{"compound": "CrB-type YGe", "space_group": "Cmcm", "system": "calculated at 300 K", "method": "DFT-r2SCAN", "median speed (heat carriers along the worst direction) [km/s]": 2.1, "median lifetime (heat carriers along the worst direction) [ps]": 12}
{"compound": "MnSrK2F6", "space_group": "P21/c", "method": "r2SCAN+U", "magnetisation [T]": 0.35}
{"compound": "MoIr2", "space_group": "Cmcm", "system": "(010) surface, 14.3 Å film", "method": "MS-B86bl", "work function [eV]": 5.44}
{"compound": "WYN3", "space_group": "P21/m", "system": "N self-interstitial, in equilibrium with the host's decomposition products", "method": "r2SCAN with HSE06 band edges", "remark": "further charges may be stable", "formation energy with Fermi level at valence band top (charge -3) [eV]": 9.13}
{"compound": "Zn4AgPt", "space_group": "C2/m", "method": "DFT-r2SCAN", "calculated band gap [eV]": 0.00}
{"compound": "Mo2InBi3O12", "space_group": "C2/c", "system": "missing O atom, at (0.1, 0.04, 0.72), Wyckoff 8f", "method": "r2SCAN with HSE06 band edges", "remark": "further charges may be stable", "transition level above valence band (+2/0) [eV]": 3.23, "transition level below conduction band (+2/0) [eV]": 0.73}
{"compound": "Al14Ca12O33", "space_group": "I-4", "method": "BEEF-vdW", "lattice constant a [Å]": 12.147, "lattice constant c [Å]": 12.040}
{"compound": "WPt2", "space_group": "Immm", "system": "at 8 GPa", "method": "PET-OMAD-S (machine-learned potential)", "lowest optical phonon at the zone centre (negative if imaginary) [cm⁻¹]": 115.4}
{"compound": "PbAlO(BO3)", "space_group": "Pnma", "system": "at 600 K", "method": "DFT-r2SCAN", "median free path (heat carriers) [nm]": 17, "median speed (heat carriers) [km/s]": 2.2, "median lifetime (heat carriers) [ps]": 7.3}
{"compound": "HNiOCl", "space_group": "Cm", "system": "Pd substitutional on Ni, 1 out of 9", "method": "DFT-r2SCAN", "net spin moment of the cell [μB]": 14, "largest spin moment on one atom [μB]": 1.626}
{"compound": "PtP2S6", "space_group": "C2", "system": "F substitutional on S, 4c (0.24, -0.0, 0.76)", "method": "r2SCAN+rVV10 with HSE06 band edges", "emission width at 300 K (electron capture at charge +1) [eV]": 0.24}
{"compound": "Sn4Ag3CaSr2", "space_group": "P-4m2", "method": "DFT-r2SCAN", "interband ε2 (3 eV)": 9.1, "interband ε2 (5 eV)": 4.6}
{"compound": "amorphous Si92B8 oxide", "method": "DFT-r2SCAN", "remark": "a learned potential made the glass", "static dielectric constant": 3.601}
{"compound": "C18H15CrNO3", "space_group": "P-1", "method": "r2SCAN+rVV10", "hole mass (at 9° from [101]) [m_e]": 29}
{"compound": "CdZn3Sr2O6", "space_group": "C2", "method": "HISS+SOC", "electron effective mass [m_e]": 0.33}
{"compound": "CaBaNa2Cl6", "space_group": "R3", "method": "r2SCAN+rVV10", "energy above hull [meV/atom]": 57, "cohesive energy [eV/atom]": 4.01, "density [g/cm³]": 2.62}
{"compound": "CsLiGeP2", "space_group": "C2/m", "method": "r2SCAN+rVV10", "mean Bader charge (Cs) [e]": 0.75, "mean Bader charge (Li) [e]": 0.86, "mean Bader charge (Ge) [e]": 0.66, "mean Bader charge (P) [e]": -1.14}
{"compound": "Au3Ag3Mg10", "space_group": "P-62m", "method": "DFT-r2SCAN", "states at the Fermi level per eV per atom of its element (Ag 4d)": 0.019, "states at the Fermi level per eV per atom of its element (Au 5d)": 0.030}
{"compound": "NaGeSbTe3", "space_group": "P3m1", "method": "r2SCAN+rVV10", "lattice thermal conductivity in its best direction at 300 K by the Boltzmann equation in r2SCAN [W/(m K)]": 1.10}
{"compound": "SnZnCu2S4", "space_group": "P-42m", "method": "PET-OMat-S (machine-learned potential)", "volume [Å³/atom]": 20.3, "measured": "SnZnCu2S4 (I-4): volume = 20.02 Å³/atom (293 K, diffraction)"}
{"compound": "In2NaAgTe4", "space_group": "I-42m", "method": "SCAN", "electron effective mass [m_e]": 0.09}
{"compound": "(100)-oriented Co2LuGe2 surface", "space_group": "I4/mmm", "system": "slab thickness = 3.9 Å", "method": "HISS", "calculated band gap [eV]": 0.00}
{"compound": "CsTe2O6", "space_group": "R-3m", "method": "DFT-r2SCAN", "calculated least direct gap [eV]": 1.02, "measured": "band gap = 1.36 eV (powder, diffuse reflectance)"}
{"compound": "ordered Hg0.25Cd0.75Se", "space_group": "Pmn21", "method": "r2SCAN+rVV10", "elastic constant (C44) [GPa]": 11.6, "elastic constant (C55) [GPa]": 11.5, "elastic constant (C66) [GPa]": 12.5}